First-principles data

orthorhombic SnAl₂O₄ (Ama2, No. 40) by DFT-r2SCAN -> hole Frohlich coupling 5.48, hole polaron binding 310 meV, mean longitudinal polar phonon 52 meV
orthorhombic Ga₇Cu₅La (Imm2, No. 44) by DFT-r2SCAN -> states at the Fermi level 0.25 per eV per atom
orthorhombic WPuC₂ (Pnma, No. 62) by DFT-r2SCAN -> elastic constant (C44) 137 GPa, elastic constant (C55) 164 GPa, elastic constant (C66) 142 GPa
hexagonal Zn₃PrP₃ (P6₃/mmc, No. 194) by GW (G0W0 from HSE06) (remark: 4f levels left out) -> theoretical least direct gap 1.90 eV, quasiparticle weight at valence top 0.78, quasiparticle weight at conduction bottom 0.79
monoclinic CrAgP₂Se₆ (C2, No. 5) by r2SCAN+rVV10 -> barrier to sliding 1.41 meV/Å²
tetragonal SnZn₂Ir₄Ti (P4/mmm, No. 123), Mössbauer hyperfine parameters of 193Ir by DFT-r2SCAN -> isomer shift against Ir metal (Ir) -0.62 mm/s
orthorhombic VSr₂N₃ (Cmce, No. 64) by DFT-r2SCAN -> energy above hull 0.0 meV/atom, cohesive energy 5.13 eV/atom, density 4.62 g/cm³
monoclinic RuIn₁₄MgO₂₄ (C2, No. 5) by DFT-r2SCAN -> bulk modulus 167 GPa
alpha-alumina (R3̄c, No. 167), La_Al-Zn_Al associate by PBE0 (remark: La_Al–Zn_Al(+3) may not be converged; the host may rearrange around La_Al–Zn_Al(+2); the host may rearrange around La_Al–Zn_Al(+3)) -> transition level above valence band (+3/+2) 0.42 eV
monoclinic Pd₂Mo (C2/m, No. 12) by DFT-r2SCAN -> theoretical band gap 0.00 eV
rhombohedral hafnium selenite (R3, No. 146) by r2SCAN+rVV10 -> electron effective mass 1.50 electron masses
trigonal manganese(II) hexacyanoruthenate(II) (P3̄1m, No. 162) by DFT-r2SCAN -> rms displacement at 298 K (Mn, c) 0.099 Å, rms displacement at 298 K (Mn, perpendicular to c) 0.097 Å, rms displacement at 298 K (Ru, c) 0.070 Å, rms displacement at 298 K (Ru, perpendicular to c) 0.085 Å, rms displacement at 298 K (C, c) 0.092 Å, rms displacement at 298 K (C, perpendicular to c) 0.102 Å
I4/mcm TiSb2(112) on Cmc21 Mg2PN3(100) by r2SCAN+rVV10 (remark: this method failed a lab check: work of separation) -> work of separation 1.31 J/m²
trigonal barium zincate (P3₁21, No. 152), N_O, growth conditions most conducive to defect formation by r2SCAN with HSE06 band edges -> formation energy with Fermi level at valence band top (charge +3) 0.00 eV, formation energy with Fermi level at valence band top (charge 0) 2.54 eV, formation energy with Fermi level at valence band top (charge -1) 4.75 eV
K2CN2 (C2/m), holes by HSE06 with spin–orbit coupling -> highest power factor over relaxation time (300 K) 18 ×10¹⁰ W/(m K² s), highest power factor over relaxation time (600 K) 29 ×10¹⁰ W/(m K² s), highest power factor over relaxation time (900 K) 31 ×10¹⁰ W/(m K² s)
Mg₀.₇La₀.₃O₁.₁₅/GaN heterojunction by r2SCAN with hybrid band edges (remark: a learned potential made the glass) -> hole barrier 1.143 eV
orthorhombic VMgLiO₄ (Cmcm, No. 63) by HSEsol -> formation energy -2.65 eV per atom
trigonal PdAg₂F₆ (P3̄1m, No. 162) by DFT-r2SCAN -> distance to the next valence band 0.00 eV
FeC2O4·2H2O (C2/c) by DFT-HSE06 -> sizes of the largest moments within atomic spheres (Fe) 3.50 μB
tetragonal Bi₂Eu₂Yb₂O (I4/mmm, No. 139), 1:1 superlattice by DFT-PBEsol (remark: 4f moments left out) -> density of states within about 0.4 eV of the Fermi level 1.848 states/eV per atom, spin polarisation near the Fermi level 98.10 %, largest spin moment on one atom 6.615 μB
tetragonal AgPtLa₂ (P4/mmm, No. 123) by DFT-r2SCAN -> field gradient Vzz (La) 0.50 ×10²¹ V/m², field gradient's asymmetry (La) 0.00, quadrupole coupling size (La) 2.48 MHz, highest NQR line (La) 0.531 MHz, field gradient Vzz (Ag) 2.18 ×10²¹ V/m², field gradient's asymmetry (Ag) 0.00
tetragonal MnVYSi₂ (I4̄m2, No. 119) by DFT-r2SCAN -> field gradient Vzz (Mn) 2.90 ×10²¹ V/m², field gradient's asymmetry (Mn) 0.00, quadrupole coupling size (Mn) 23.2 MHz, highest NQR line (Mn) 6.95 MHz, field gradient Vzz (Si) -2.09 ×10²¹ V/m², field gradient's asymmetry (Si) 0.99
tetragonal IrZnSbO₆ (P4₂nm, No. 102) by DFT-r2SCAN -> Neel temperature 33 K, mean field temperature 61 K, Curie Weiss temperature -138 K, magnon bandwidth 20 meV, fastest magnon speed 8.5 km/s, slowest magnon speed 4.3 km/s
Cu3Au-type Pt₃Zr, under biaxial strain of -1.5% in the (001) plane by r2SCAN+rVV10 -> volume 15.9 Å³ per atom; vs experiment: unstrained Pt3Zr (Pm-3m): volume 15.88 Å³/atom (diffraction)